MgZn₃Te₄ (P4̄m2, no. 115); hybrid DFT (HSE06); calculated minimum direct band gap: 2.45 eV [measured: MgZn3Te4 (alloy, F-43m): band gap 2.4 eV (UV-vis-NIR transmittance)]
AlPO₄ (I23, no. 197); DFT (r2SCAN); ρ: 1.42 g cm⁻³; decomposition energy (negative if stable): 23 meV atom⁻¹; E_coh: 5.89 eV per atom [measured: AlPO4 (phase not stated): density 2.56 g/cm³ (specific gravity)]
Rb₂OsO₄ (P6̄2m, no. 189); hybrid DFT (HSE06); net spin moment: 0.0 μB per atom
WS₂:Nb (N_Nb = 10^20.7 cm⁻³, T_growth = 1100 °C, anion share = 0.9); VASP (PBEsol with hybrid band edges); common logarithm of the number of holes per cubic centimeter: 20.70; chemical-potential supersaturation: 0.0956 eV
W₂S₃Se (Pm, no. 6), sheet, 1 layer; PBE+D3(BJ); cleavage energy: 0.6 J/m^2
K2H2TeO5 (P-1); DFT (PBEsol); ρ: 3.13 g cm⁻³
MnPaF₇ (Imma, no. 74); r2SCAN+U; highest magnetic moment on any atom: 4.12 μ_B; magnetic polarization J: 0.00 T; min(E_non-FM) − EFM: -12 meV per magnetic atom
K₂MnAs (P4/nmm, no. 129); DFT (r2SCAN); ΔEf: -0.5 eV per atom
BaTiF₆ (R3̄m, no. 166); PET-OMAD-S (machine-learned potential); bulk modulus B0: 54 GPa
ScGaN₂ (R3̄m, no. 166), -1% biaxial strain in the (0001) plane; PET-OMAD-S (machine-learned potential); mean atomic volume: 10 Å³/atom
Ti₃AlGe (Pm3̄m, no. 221); DFT (PBEsol); bulk modulus B0: 97 GPa
Zn2PI, sheet, two layers, parallel, I over I; PET-MAD-S 1.6+D3(BJ) (machine-learned potential); interlayer binding energy Eb of the two sheets: 0.313 J/m^2
Pb2LuSbO6 (P21/c); hybrid DFT (HSE06); calculated minimum direct band gap: 3.81 eV
CdZnAl₂Ga₂O₈ (Imm2, no. 44); MACE-MPA-0 (machine-learned potential); bulk modulus B0: 165 GPa
TlCuTe (Pnma, no. 62); DFT (r2SCAN); ΔEf: -0.2 eV per atom
K₂PdBr₂Cl₂ (Cmmm, no. 65); r2SCAN+rVV10; mean atomic volume: 30 Å³/atom